First-principles data

TiZrMg2N4 in P2/m
functional: GGA-PBEsol
mean atomic volume: 10.5 Å3/atom

Nb4V3WAl4 in P2/m
functional: MACE-MPA-0 (machine-learned potential)
mean atomic volume: 16.1 Å3/atom

Sn3Rh5 in Pbam
functional: r²SCAN
mean atomic volume: 16.0 Å3/atom

SnPd5Sc6 in Cmmm
functional: r²SCAN
mean atomic volume: 18.6 Å3/atom

VLiK2O4 in Pbca
functional: r²SCAN
mean atomic volume: 16.6 Å3/atom
measured: VLiK2O4 (C2/m): volume 15.24 Å³/atom (diffraction)

Pd2ZrZn in P6_3/mmc
functional: HSE
mean atomic volume: 17.0 Å3/atom

PbTa3C2S2 in P6_3/mmc
functional: r²SCAN
mean atomic volume: 16.0 Å3/atom

Be23Si3P14 in Pm
functional: r²SCAN
mean atomic volume: 13.5 Å3/atom

RuCrCa2O6 in P2_1/c
functional: r2SCAN+U
mean atomic volume: 11.0 Å3/atom

Cu2Bi2O2SSe in P4mm, -2.4% uniaxial strain along [001]
functional: r2SCAN+D4
mean atomic volume: 16.3 Å3/atom

Co5In2Ni in R3m, +1% biaxial strain in the (10-10) plane
functional: PET-OMat-S (machine-learned potential)
mean atomic volume: 13.9 Å3/atom

Ba6TeSe2S3 in C2/m
functional: r2SCAN+rVV10
mean atomic volume: 35.4 Å3/atom

tetragonal WBaO4
functional: HSE
mean atomic volume: 17.0 Å3/atom

Ga2Zn2Au7 in C2/m
functional: r²SCAN
mean atomic volume: 17.9 Å3/atom

SrBaSi in Pnma
functional: PET-OMat-S+D3(BJ) (machine-learned potential)
mean atomic volume: 34.7 Å3/atom

YGe2NbO8 in I-4m2
functional: r²SCAN
mean atomic volume: 11.9 Å3/atom